Calculated properties

crystal & symmetry & system & measured & method & remark & result \\
\hline
chalcopyrite AgGaTe$_{2}$ & - & - & band gap = 1.32 eV & AM05 & - & theoretical lowest direct bandgap 0.28 eV \\
amorphous Si83La17 oxide & - & - & - & r2SCAN+rVV10 & a learned potential made the glass & isochoric specific heat capacity from harmonic phonons at 500 K 0.749 J/(g K); isochoric specific heat capacity from harmonic phonons at 600 K 0.794 J/(g K) \\
orthorhombic FeMn$_{2}$Os$_{5}$ & Amm2, #38 & (1 0 0) slab, slab: large & - & r²SCAN & - & nitrogen adsorption energy calculated with the r²SCAN functional -1.47 eV; oxygen adsorption energy calculated with the r²SCAN functional -0.86 eV; E$_{ads}$(N) − E$_{ads}$(O) (r2SCAN) -0.61 eV \\
rhombohedral LaLuSbTe & R3m, #160 & - & - & MS1 & - & E$_{form}$ -1.3 eV per atom \\
CF on WTe2 & - & - & - & r2SCAN+rVV10 with HSE06 band edges & - & conduction band discontinuity ΔE$_{c}$ (positive if higher in the top layer) -0.429 eV \\
hexagonal BiSbSc$_{2}$ & P6$_{3}$/mmc, #194 & - & - & SG4 & - & DOS within ~0.4 eV of E$_{F}$ 0.306 states/eV per atom \\
VOF3 & Pc & at 300 K & - & r2SCAN+rVV10 & - & median v$_{g}$ (heat carriers, highest-κ direction) 1.7 km s⁻¹; median lifetime of heat-carrying phonons along the direction of highest thermal conductivity 1.3 ps \\
monoclinic BiCoSc$_{4}$ & C2/c, #15 & - & - & r²SCAN & - & magnetization 0.020 T; Fermi-level spin polarization -29 % \\
orthorhombic AgIn$_{5}$Sr$_{2}$ & Cmcm, #63 & - & - & r²SCAN & - & principal EFG component V$_{zz}$ at the Ag site 10.7 ×10²¹ V/m²; asymmetry parameter of the electric field gradient at Ag 0.10 \\
In4Al2As5Sb & P3m1 & neutral Sb interstitial, 36-atom cell, from the pure elements & - & r²SCAN & doubtful: the cell, or its vacuum, may be too small for this result & ΔE$_{f}$ 3.4 eV \\
K2B4O7 & P-1 & - & K2B4O7 (phase not stated): formation enthalpy = -796.9 kcal/mol (polycrystal, 298 K, solution calorimetry) & PET-OMat (a learned potential that was trained on PBE), at its own relaxed structure and not DFT's & - & E$_{form}$ -2.4 eV per atom \\
CV2 & Pbcn & at 10 GPa & - & LDA & - & DOS within ~0.4 eV of E$_{F}$ 0.660 states/eV per atom \\